At the r2SCAN meta-GGA level, tetragonal Sr2Ir3PtGe4 (space group #115) (remark: metallic, and in good metals electrons carry most of the heat) shows a bulk over shear modulus of 3.76, a longitudinal sound speed of 4.06 km/s, a transverse sound speed of 1.80 km/s, a mean sound speed of 2.03 km/s, a Debye temperature of 227 K and a minimum lattice thermal conductivity of 0.60 W/(m K).
According to r2SCAN meta-GGA, IrPd7Pt4 (space group P-3m1) has a resistivity times mean free path along worst axis of 11.6 ×10⁻¹⁶ Ω m² and a spin polarisation of current of -4 %.
At the r2SCAN meta-GGA level, monoclinic La8PdAg2 (space group #12) shows a field gradient Vzz (Pd) of -2.59 ×10²¹ V/m², a field gradient's asymmetry (Pd) of 0.06, a quadrupole coupling size (Pd) of 41.3 MHz, a highest NQR line (Pd) of 12.4 MHz, a field gradient Vzz (Ag) of 9.15 ×10²¹ V/m² and a field gradient's asymmetry (Ag) of 0.43.
According to r²SCAN+rVV10, a-La0.66Si0.19Zr0.15O1.67 (remark: a learned potential made the glass) has an electronic dielectric constant of 3.92 and a static dielectric constant of 20.8.
According to r2SCAN meta-GGA, monoclinic Y6As2P3Se (space group #12) has a formation energy of -1.93 eV/atom.
According to HSE06 hybrid DFT, tetragonal HgInAlTe4 (space group #82) has a theoretical least direct gap of 1.76 eV, a theoretical band gap with spin-orbit coupling of 1.46 eV, a density of 5.90 g/cm³ and an energy above competing phases of -2 meV/atom.
According to DFT (PBEsol), orthorhombic GaAlNAs (space group #17) (biaxially strained by -1% in the (010) plane) has an electron-phonon coupling constant λ of 0.360 and an electrons' mean free path at 300 K of 7.841 nm.
At the HSE06 hybrid DFT level, the (11-20) surface of NaSr3SbO6 (space group R-3c) (ending in 2 Sr over 2 O, from the bulk band edges) shows a surface electron affinity of 0.02 eV.
At the optB88-vdW level, orthorhombic copper monotelluride (remark: without LO-TO splitting) shows a highest zone-center phonon frequency of 207 cm-1.
According to PET-MAD-S 1.6+D3(BJ) (machine-learned potential), trigonal CsCu3Se2 (space group #164) has an elastic constant C44 of 18.58 GPa, a Poisson's ratio (Hill average) of 0.341, a longitudinal speed of sound in a polycrystal of 2.420 km/s, a transverse speed of sound in a polycrystal of 1.188 km/s and an elastic Debye temperature of 130.2 K.
According to r2SCAN meta-GGA, EuMo2Ge2N (space group P4/mmm) has an interband ε2 (3 eV) of 16 and an interband ε2 (5 eV) of 8.0.
At the HSE12s level, rhombohedral NaLi4NBr2 (space group #166) shows a theoretical band gap of 2.58 eV.
According to DFT (PBEsol), a Sn atom occupying a Ga lattice site in a sheet of ordered In0.75Ga0.25Se0.75S0.25 (1 out of 4) has a work function of 4.57 eV.
According to r2SCAN meta-GGA, monoclinic Tl2TiCl2F4 (space group #12) has an electron mass (along a) of 7.7 m_e and an electron mass (along b) of 17 m_e.
At the r2SCAN meta-GGA level, Nb3Te4 (space group C2/m) shows a log moment slope with log volume of 1.87 and a hydrostatic bulk modulus of 68.0 GPa. In the lab, Nb3Te4 (P63/m) shows a bulk modulus of 70 GPa (synchrotron powder X-ray diffraction in a diamond anvil cell).
At the r2SCAN meta-GGA level, the cubic Co3InN(310) surface (space group #221) shows a surface energy of 1.52 J/m2.
According to r2SCAN meta-GGA, Sr2RhPt3Ge4 (space group P-4m2) has a sizes of spin moments (with spin-orbit coupling, Rh) of 0.22 μB and a net spin moment (with spin-orbit coupling) of 0.35 μB per formula unit.
At the HSE06+BSE level, orthorhombic tantala (space group #59) (biaxially strained by +1.6% in the (100) plane) shows a binding energy of the lowest direct exciton of 0.823 eV and a refractive index at 589 nm with excitons of 2.206. When unstrained Ta2O5 (phase not stated) is measured, the refractive index is 2.28 (at 400 nm).
At the r2SCAN meta-GGA level, Ni5B16 (space group Pmma) shows a mean Bader charge (Ni) of 0.35 e and a mean Bader charge (B) of -0.11 e.
At the r²SCAN with spin–orbit coupling level, orthorhombic CuCoZrS4 (space group #74) shows a valence spin splitting of 0.00 meV, a valence spin splitting coefficient α of 0.00 eV Å, a conduction spin splitting of 0.00 meV and a conduction spin splitting coefficient α of 0.00 eV Å.
At the DFT (PBEsol) level, monoclinic ZrVS4 (space group #7) shows a net magnetic moment of 0.17 μB/atom.
According to HSE06 with spin–orbit coupling, holes in LiBaB3S6 (space group Cc) has a highest power factor over relaxation time (300 K) of 8.6 ×10¹⁰ W/(m K² s), a highest power factor over relaxation time (600 K) of 11 ×10¹⁰ W/(m K² s) and a highest power factor over relaxation time (900 K) of 11 ×10¹⁰ W/(m K² s).
According to DFT (PBEsol), the orthorhombic MnFe2Co8Ni(010) surface (space group #35) (slab thickness = 5.2 Å) has a work function of 4.86 eV.
At the DFT (PBEsol) level, cubic LuPt7 (space group #225) (remark: doubtful) shows a density of states within about 0.2 eV of the Fermi level of 1.005 states/eV per atom.
According to HSE06 hybrid DFT, triclinic (H3O)8NiSn3(Cl2)Cl22·32H2O (space group #1) has a theoretical band gap with spin-orbit coupling of 2.85 eV.
According to r²SCAN+rVV10, triclinic C20H8F6O6 (space group #2) has an electron density of states mass of 9.7 m_e, an effective density of conduction states at 300 K of 7.6e+20 per cm³, a distance to the next conduction band of 0.46 eV, a hole mass of 2.2 m_e, a hole density of states mass of 2.7 m_e and an effective density of valence states at 300 K of 1.1e+20 per cm³.
According to r2SCAN meta-GGA, triclinic ordered Ag2ZnSn0.5Si0.5O4 (space group #1) (biaxially strained by -1.6% in the (100) plane) has a volume of 13.8 Å³/atom.
At the PET-OMat-S (machine-learned potential) level, tetragonal ordered RbMgP0.5Sb0.5 (space group #99) shows a lowest optical phonon at the zone centre (negative if imaginary) of 60.40 cm⁻¹.
At the r²SCAN with HSE06 band edges level, a P atom occupying a S lattice site in tetragonal strontium trisulfide (space group #113) (Wyckoff position 2c at (0, 0.5, 0.19)) (remark: further charges may be stable) shows a zero phonon line (electron capture at charge 0) of 1.50 eV, a relaxation energy (electron capture at charge 0) of 0.51 eV, a mean phonon energy (electron capture at charge 0) of 31 meV, a lower bound on the Huang Rhys factor (electron capture at charge 0) of 16.5, a classical barrier to nonradiative capture (electron capture at charge 0) of 0.47 eV and an emission peak if radiative (electron capture at charge 0) of 0.98 eV.
At the r²SCAN+rVV10 level, orthorhombic Ba2As2S5 (space group #29) shows a bulk over shear modulus of 1.81, a longitudinal sound speed of 3.64 km/s, a transverse sound speed of 2.06 km/s, a mean sound speed of 2.29 km/s, a Debye temperature of 228 K and a minimum lattice thermal conductivity of 0.49 W/(m K).
According to r2SCAN meta-GGA, La3Y3Si4 (space group Amm2) has a mean Bader basin volume (La) of 27.6 Å³, a mean Bader basin volume (Y) of 18.6 Å³ and a mean Bader basin volume (Si) of 29.5 Å³.
According to r²SCAN+U, monoclinic InVSbO6 (space group #15) has a shear modulus of 80.5 GPa, a Young's modulus of 209 GPa, a Poisson ratio of 0.30, a density of 6.13 g/cm³, a hydrostatic bulk modulus of 167 GPa and a universal anisotropy index of 0.23.